DFT results

TaZn in P4/mmm by DFT-r2SCAN -> calculated band-gap energy 0.00 eV
LaPt3Ge2 in P63/mmc by DFT-r2SCAN -> La 5d partial density of states at the Fermi level per eV per La atom 0.69, La 4f partial density of states at the Fermi level per eV per La atom 0.075, Pt 5d partial density of states at the Fermi level per eV per Pt atom 0.31, Ge 4s partial density of states at the Fermi level per eV per Ge atom 0.039, Ge 4p partial density of states at the Fermi level per eV per Ge atom 0.34
Zr$_{4}$Ir$_{3}$RhPt$_{4}$Zn$_{4}$ in P$\bar{4}$3m by SCAN+rVV10 -> atomic volume 15.6 Å³ per atom
strontium thiocyanate (Sr(SCN)$_{2}$) in C2/c by DFT-r2SCAN -> calculated smallest direct band-gap energy E$_{g}$,dir 4.31 eV
ScZr$_{2}$ in C2/m by DFT-r2SCAN -> ρ × λ (worst axis) 28.9 ×10⁻¹⁶ Ω m²
Y$_{8}$CS$_{3}$ in R$\bar{3}$m by r²SCAN+rVV10 -> ρ × λ (worst axis) 138 ×10⁻¹⁶ Ω m²
CaLaPd$_{2}$P$_{2}$ in P$\bar{3}$m1 by DFT-r2SCAN -> magnitude of the La quadrupole coupling constant 11.3 MHz, highest nuclear quadrupole resonance frequency of lanthanum 2.42 MHz, zz component of the P electric-field-gradient tensor in its principal axis system -3.75 ×10²¹ V/m², asymmetry parameter η of the P EFG tensor 0.00
TlNi$_{2}$Te$_{2}$ in I4/mmm by derived from a Pourbaix diagram (r²SCAN, with tabulated energies of ions and oxides) -> maximum Pourbaix decomposition energy per Ni atom at pH 14 from −0.2 to 0.2 V 0.21 eV
tetragonal lanthanum niobate, Eu incorporated on the La sublattice by r²SCAN with HSE06 band edges (remark: further charges may be stable) -> number of singly occupied orbitals in the 0 charge state 6, number of singly occupied orbitals in the -1 charge state 7
Ba$_{3}$Y$_{2}$O$_{5}$F$_{2}$ in I4/mmm by DFT-r2SCAN -> calculated band-gap energy 4.27 eV
ScMn$_{2}$B$_{2}$ in I4/mmm by DFT-r2SCAN -> ρ × λ (worst axis) 37.2 ×10⁻¹⁶ Ω m²
MgHfN$_{2}$ in I4$_{1}$/amd by strained cells' levels (r²SCAN, without spin-orbit coupling) -> electron deformation potential 4.0 eV
Hf$_{3}$In in Pm$\bar{3}$m by DFT-r2SCAN -> shear modulus of elasticity 67.1 GPa, elastic modulus (E) 167 GPa, Poisson ratio (ν) 0.25, density 12.6 g/cc, inverse volume compressibility 110 GPa, universal anisotropy index (5G_V/G$_{R}$ + K$_{V}$/K$_{R}$ − 6) 0.55
Cu2ZnSnS4 in Pmn21, N on S's site, site 2a at 0 0.67 0.38, in the growth that favours it most by r²SCAN with HSE06 band edges (remark: further charges may be stable) -> E$_{form}$ at the VBM (q = 0) 2.77 eV, E$_{form}$ at the VBM (q = -1) 3.23 eV
C7H11ClN2O2S in P-1 by r²SCAN+SOC -> spin-splitting energy ΔE (VB) 0.00 meV, α (VB spin splitting) 0.00 eV Å, conduction-electron spin splitting 0.00 meV, spin-splitting coefficient α$_{CB}$ 0.00 eV Å
calcium nitride fluoride (Ca$_{2}$NF) in Fd$\bar{3}$m, N monovacancy by DD-RSH-CAM -> (3+/2+) triple donor level above the valence band 0.58 eV, (3+/2+) triple donor level below the conduction band 3.28 eV
Ba$_{2}$Ge$_{5}$Si$_{3}$O$_{18}$ in P$\bar{6}$ by DFT-r2SCAN -> NLO coefficient d$_{powder}$ 0.15 pm/V, maximum SHG coefficient d for parallel pump and harmonic polarizations 0.22 pm/V, Miller's rule coefficient Δ 0.021 pm/V
CsNaFeO$_{3}$ in Cmcm by r²SCAN+U -> hole effective mass along the c axis 2.6 m0, hole effective mass along [010] 12 m0, a-axis hole effective mass 41 m0
Ti6Mn5Si in Pmmn by DFT-r2SCAN -> shear modulus of elasticity 73.3 GPa, elastic modulus (E) 183 GPa, Poisson ratio (ν) 0.25, density 5.95 g/cc, inverse volume compressibility 122 GPa, universal anisotropy index (5G_V/G$_{R}$ + K$_{V}$/K$_{R}$ − 6) 0.05
Y$_{4}$MgIn$_{3}$ in I4/mmm by DFT-r2SCAN -> plasma frequency ω$_{p}$ 2.92 eV, rms electron group velocity at E$_{F}$ 4.08 ×10⁵ m/s, ρ$_{0}$ × λ 25.2 ×10⁻¹⁶ Ω m², plasma frequency along the direction where it is lowest 2.67 eV, Drude plasma energy (maximum over directions) 3.03 eV, ρλ product along the best axis 23.5 ×10⁻¹⁶ Ω m²
PbSe0.257Po0.743 in Fm-3m, random alloy by DFT-HSE06 -> calculated band-gap energy 0.77 eV
CuFeSe2 in P-42m by PBE0 -> calculated smallest direct band-gap energy E$_{g}$,dir 2.27 eV
Ti$_{3}$Ir$_{2}$Cu in Cmmm by DFT-r2SCAN -> density of states at the Fermi level 0.47 per eV per atom
gamma-yttrium disilicate, O interstitial, under the most favorable growth conditions for the defect by r²SCAN with HSE06 band edges -> formation energy with the Fermi level at midgap 1.21 eV
ZnSnSbP in Cc, electron transport by HSE06+SOC -> Seebeck coefficient S at T = 900 K and doping concentration 1e+18 cm⁻³ -579 μV K⁻¹, Seebeck coefficient S at T = 900 K and doping concentration 1e+19 cm⁻³ -398 μV K⁻¹, Seebeck coefficient S at T = 900 K and doping concentration 1e+20 cm⁻³ -233 μV K⁻¹, Seebeck coefficient S at T = 900 K and doping concentration 1e+21 cm⁻³ -112 μV K⁻¹
(100) MgCu$_{2}$SiSe$_{4}$ surface in I$\bar{4}$2m, 14.2 Å thin film by PET-OMat-S (machine-learned potential) -> surface energy 0.66 J/m2
potassium (K) in Im$\bar{3}$m by DFT-r2SCAN -> density of states at the Fermi level 0.72 per eV per atom
Zn$_{2}$TeSe in Cm, p-type carriers by HSE06+SOC -> maximum S²σ/τ at 300 K for abs(S) ≥ 100 μV/K 4.2 ×10¹⁰ W/(m K² s)
MgZn$_{3}$S$_{2}$Se$_{2}$ in Fmm2, using the MgCd$_{3}$S$_{2}$Se$_{2}$ cell parameters by DFT-r2SCAN -> frequency of the lowest Γ-point optical mode (negative values denote imaginary frequencies) 73.36 cm-1
PbFCl-type calcium hydride bromide by r²SCAN+rVV10 and r²SCAN -> electron Fröhlich coupling constant 2.38, e⁻ polaron binding energy 113 meV, polaronic electron mass 1.2 m0, hole Fröhlich coupling constant 2.77, binding energy of the hole polaron 136 meV, hole effective mass including the polaron correction 2.0 m0
double perovskite NaLa$_{2}$OsO$_{6}$, T = 600 K by DFT-r2SCAN -> cubic force at classical thermal amplitudes (% of harmonic) 23, 4ph percentage of the scattering rate of heat-carrying modes 11, percentage of κ$_{lat}$ carried by phonon coherences 25
Hf$_{3}$Zr$_{3}$Rh$_{4}$Cu$_{2}$ in I4/mmm by vdW-DF-cx (remark: doubtful: it includes the strain energy of another functional's geometry) -> E$_{mix}$ (ref. Hf$_{3}$Rh$_{2}$Cu and Zr$_{3}$Rh$_{2}$Cu, both P4/mmm) 1.515 meV/atom